First-principles data

formula, symmetry, case, functional, remark, result, expt.
MgSnAsP, I212121, -, r²SCANh, -, clamped-ion dielectric permittivity ε(∞) 8.35; frequency of the softest optical mode at the Brillouin-zone center 81 1/cm; top of the phonon spectrum at Γ with the LO–TO correction applied 374 1/cm, -
ZnMg₃O₄, #8, -, r2SCAN, -, clamped-ion dielectric permittivity ε(∞) 3.09; phonon contribution to the static permittivity 3.31; refractive index 1.76; refractive index anisotropy (Δn) 0.023; R (below Eg) 0.076; electronic polarizability 9.26 Å³ per formula unit, -
Pd₂LaF₁₁, #140, -, HSE06, -, clamped-ion dielectric permittivity ε(∞) 2.85; refractive index 1.69; refractive index anisotropy (Δn) 0.061; R (below Eg) 0.066; electronic polarizability 18.9 Å³ per formula unit, -
GaScO₃, #194, -, r2SCAN, -, clamped-ion dielectric permittivity ε(∞) 4.12; phonon contribution to the static permittivity 18.8; refractive index 2.03; refractive index anisotropy (Δn) 0.049; R (below Eg) 0.116; electronic polarizability 6.69 Å³ per formula unit, -
Ag2Mo2O7, P-1, -, HSE06+D3, -, clamped-ion dielectric permittivity ε(∞) 4.60, -
Ag2MgSiSe3S, Cm, -, HSE06, -, clamped-ion dielectric permittivity ε(∞) 5.62; refractive index 2.37; refractive index anisotropy (Δn) 0.134; R (below Eg) 0.165; electronic polarizability 28.1 Å³ per formula unit, -
Ga3AsSe3, Cm, -, HSE06, -, clamped-ion dielectric permittivity ε(∞) 7.54; refractive index 2.75; refractive index anisotropy (Δn) 0.052; R (below Eg) 0.217; electronic polarizability 27.6 Å³ per formula unit, -
CuBaB₂O₅, #5, geometry optimized at the r²SCAN+U level, HSE06, on the structure from r²SCAN+U, clamped-ion dielectric permittivity ε(∞) 2.93, -
KBO₂, #167, -, r2SCAN, -, clamped-ion dielectric permittivity ε(∞) 2.32; phonon contribution to the static permittivity 3.09; refractive index 1.52; refractive index anisotropy (Δn) 0.102; R (below Eg) 0.043; electronic polarizability 4.14 Å³ per formula unit, "refractive index = 1.45 (at 589 nm, least principal value)"
Ba2SrSeO6, Fm-3m, -, r2SCAN, -, clamped-ion dielectric permittivity ε(∞) 3.82; phonon contribution to the static permittivity 13.0; refractive index 1.95; refractive index anisotropy (Δn) 0.000; R (below Eg) 0.104; electronic polarizability 17.0 Å³ per formula unit, -
ZrS₂, #186, -, r²SCAN and r²SCAN+rVV10, -, clamped-ion dielectric permittivity ε(∞) 7.87; phonon contribution to the static permittivity 22.1; refractive index 2.80; refractive index anisotropy (Δn) 0.892; R (below Eg) 0.225; electronic polarizability 11.5 Å³ per formula unit, "ZrS2 (P-3m1): electronic permittivity = 9.23 (in the basal plane, infrared reflectivity), refractive index = 1.74 (along c)"
InAgSiS₄, #82, -, r2SCAN, -, clamped-ion dielectric permittivity ε(∞) 5.41; phonon contribution to the static permittivity 3.25; refractive index 2.33; refractive index anisotropy (Δn) 0.011; R (below Eg) 0.159; electronic polarizability 24.1 Å³ per formula unit, -
triclinic WCuO₄, -, -, PBEsol+U, -, clamped-ion dielectric permittivity ε(∞) 5.93; phonon contribution to the static permittivity 11.3; refractive index 2.44; refractive index anisotropy (Δn) 0.394; R (below Eg) 0.175; electronic polarizability 9.91 Å³ per formula unit, "electronic permittivity = 4.5 (along c, fit to index dispersion from interference fringes)"
Na₃PS₄, #217, -, HSE06, -, clamped-ion dielectric permittivity ε(∞) 3.83; refractive index 1.96; refractive index anisotropy (Δn) 0.000; R (below Eg) 0.105; electronic polarizability 19.7 Å³ per formula unit, -
Cs2Se3, Cmc21, -, HSE06, -, clamped-ion dielectric permittivity ε(∞) 4.34; refractive index 2.08; refractive index anisotropy (Δn) 0.400; R (below Eg) 0.124; electronic polarizability 23.3 Å³ per formula unit, -
GaMnNd₃S₇, #173, -, r²SCAN and HSE06, -, clamped-ion dielectric permittivity ε(∞) 6.46; phonon contribution to the static permittivity 10.2; refractive index 2.54; refractive index anisotropy (Δn) 0.032; R (below Eg) 0.190; electronic polarizability 41.2 Å³ per formula unit, -
BiHSe₂O₆, #9, -, r²SCAN and r²SCAN+rVV10, -, clamped-ion dielectric permittivity ε(∞) 3.78; phonon contribution to the static permittivity 10.1; refractive index 1.95; refractive index anisotropy (Δn) 0.194; R (below Eg) 0.103; electronic polarizability 16.2 Å³ per formula unit, -
CrLi₂Cl₄, #12, -, HSE06, -, clamped-ion dielectric permittivity ε(∞) 2.96; refractive index 1.72; refractive index anisotropy (Δn) 0.065; R (below Eg) 0.070; electronic polarizability 13.1 Å³ per formula unit, -
Co₂V₂O₁₁Se₂, #11, -, r²SCAN+U and HSE06, -, clamped-ion dielectric permittivity ε(∞) 3.98; phonon contribution to the static permittivity 5.51; refractive index 2.00; refractive index anisotropy (Δn) 0.223; R (below Eg) 0.110; electronic polarizability 26.4 Å³ per formula unit, -
PN₂H, #13, -, r2SCAN, -, clamped-ion dielectric permittivity ε(∞) 3.65; phonon contribution to the static permittivity 5.12; refractive index 1.91; refractive index anisotropy (Δn) 0.061; R (below Eg) 0.098; electronic polarizability 4.17 Å³ per formula unit, -
GaScZn₃O₆, #160, -, HSE06, -, clamped-ion dielectric permittivity ε(∞) 3.71; refractive index 1.93; refractive index anisotropy (Δn) 0.014; R (below Eg) 0.100; electronic polarizability 14.3 Å³ per formula unit, -
IrPtSrO₆, #149, -, HSE06, -, clamped-ion dielectric permittivity ε(∞) 7.00; refractive index 2.65; refractive index anisotropy (Δn) 0.993; R (below Eg) 0.204; electronic polarizability 20.2 Å³ per formula unit, -
rock-salt PbSe, Fm-3m, -, HSE06, -, clamped-ion dielectric permittivity ε(∞) 16.6; refractive index 4.08; refractive index anisotropy (Δn) 0.000; R (below Eg) 0.367; electronic polarizability 11.6 Å³ per formula unit, "electronic permittivity = 24 (cubic), refractive index = 4.54 (NaCl-type, at 6000 nm)"
Fe₂MgO₅, #63, -, PBEsol+U, -, clamped-ion dielectric permittivity ε(∞) 12.5; phonon contribution to the static permittivity 17.8; refractive index 3.54; refractive index anisotropy (Δn) 0.337; R (below Eg) 0.313; electronic polarizability 16.6 Å³ per formula unit, -
CrMnLaSr₃O₈, #38, -, r²SCAN+U and HSE06, -, clamped-ion dielectric permittivity ε(∞) 4.56; phonon contribution to the static permittivity 14.9; refractive index 2.13; refractive index anisotropy (Δn) 0.016; R (below Eg) 0.131; electronic polarizability 23.7 Å³ per formula unit, -
MnKF₃, #62, -, HSE06, -, clamped-ion dielectric permittivity ε(∞) 2.16; refractive index 1.47; refractive index anisotropy (Δn) 0.002; R (below Eg) 0.036; electronic polarizability 4.89 Å³ per formula unit, "MnKF3 (cubic, Pm-3m): electronic permittivity = 2.1 (300 K, infrared reflection), refractive index = 1.4454 (at 643.3 nm, 298 K)"
GaLi₅S₄, #11, -, HSE06, -, clamped-ion dielectric permittivity ε(∞) 4.17; refractive index 2.04; refractive index anisotropy (Δn) 0.043; R (below Eg) 0.117; electronic polarizability 20.6 Å³ per formula unit, -
MnCo₂S₄, #227, -, r²SCAN and HSE06, -, clamped-ion dielectric permittivity ε(∞) 9.83; phonon contribution to the static permittivity 0.60; refractive index 3.14; refractive index anisotropy (Δn) 0.000; R (below Eg) 0.267; electronic polarizability 20.0 Å³ per formula unit, -
NaBe₂BO₃F₂, #5, -, r2SCAN, has imaginary modes, clamped-ion dielectric permittivity ε(∞) 2.13; refractive index 1.46; refractive index anisotropy (Δn) 0.088; R (below Eg) 0.035; electronic polarizability 6.15 Å³ per formula unit; highest infrared-active longitudinal optical mode frequency 1426 1/cm, -
LaC6N9, Cmcm, -, r2SCAN, -, clamped-ion dielectric permittivity ε(∞) 2.98; phonon contribution to the static permittivity 2.58; refractive index 1.73; refractive index anisotropy (Δn) 0.506; R (below Eg) 0.071; electronic polarizability 22.9 Å³ per formula unit, -
TlGeS₂, #62, -, HSE06, -, clamped-ion dielectric permittivity ε(∞) 6.88; refractive index 2.62; refractive index anisotropy (Δn) 0.066; R (below Eg) 0.201; electronic polarizability 16.0 Å³ per formula unit, -
Ti₂CoBa₄O₁₀, #64, -, r²SCAN+U and HSE06, has imaginary modes, clamped-ion dielectric permittivity ε(∞) 4.41; refractive index 2.10; refractive index anisotropy (Δn) 0.083; R (below Eg) 0.126; electronic polarizability 31.5 Å³ per formula unit; highest infrared-active longitudinal optical mode frequency 805 1/cm, -